C8H6ClN2S2 (P21)
functional: r²SCAN+rVV10
average volume per atom: 11.6 Å^3/atom

Zr3Te5Se (No. 146)
functional: r²SCAN+D3(BJ)
average volume per atom: 30.1 Å^3/atom

Hf2Mo2C3 (R-3m)
functional: PBEsol
average volume per atom: 12.4 Å^3/atom

Al4Co3 (No. 139), biaxial ε_∥ = +1.5%, (001) plane
functional: MEAM (force field)
remark: doubtful: it relaxed to a cell whose proportions differ from the given one's by over 8%
average volume per atom: 12.8 Å^3/atom

TiGe2O6 (No. 162)
functional: PBEsol
average volume per atom: 9.6 Å^3/atom

Ga15GdAs16 (No. 217)
functional: r2SCAN
average volume per atom: 23.5 Å^3/atom

C8H11NO2S (No. 2)
functional: r²SCAN+rVV10
average volume per atom: 9.0 Å^3/atom
expt.: volume = 9.82 Å³/atom (299 K, diffraction)

Au3Cu (I4/mmm), -1.2% biaxial strain in the (100) plane
functional: r²SCAN+D4
average volume per atom: 15.9 Å^3/atom
expt.: unstrained Au3Cu (Pm-3m): volume = 15.76 Å³/atom (diffraction)

PtAg4Se3 (No. 14)
functional: r²SCAN+rVV10
average volume per atom: 19.6 Å^3/atom

Ga4InZn3Ba2 (No. 115)
functional: r2SCAN
average volume per atom: 22.8 Å^3/atom

Al4MgSr (No. 191)
functional: r2SCAN
average volume per atom: 22.4 Å^3/atom

Pd5Sr (No. 191)
functional: LDA
average volume per atom: 17.6 Å^3/atom
expt.: volume = 18.66 Å³/atom (diffraction)

La2NS (No. 12)
functional: r2SCAN
average volume per atom: 22.3 Å^3/atom

Zr4Mg5Sc4 (No. 87)
functional: r2SCAN
average volume per atom: 23.5 Å^3/atom

SiBCNH3Cl5 (P21/m)
functional: r2SCAN
average volume per atom: 19.3 Å^3/atom
expt.: volume = 18.13 Å³/atom (100 K, diffraction)

InCd2AgS4 (No. 121)
functional: r²SCAN+rVV10
average volume per atom: 24.6 Å^3/atom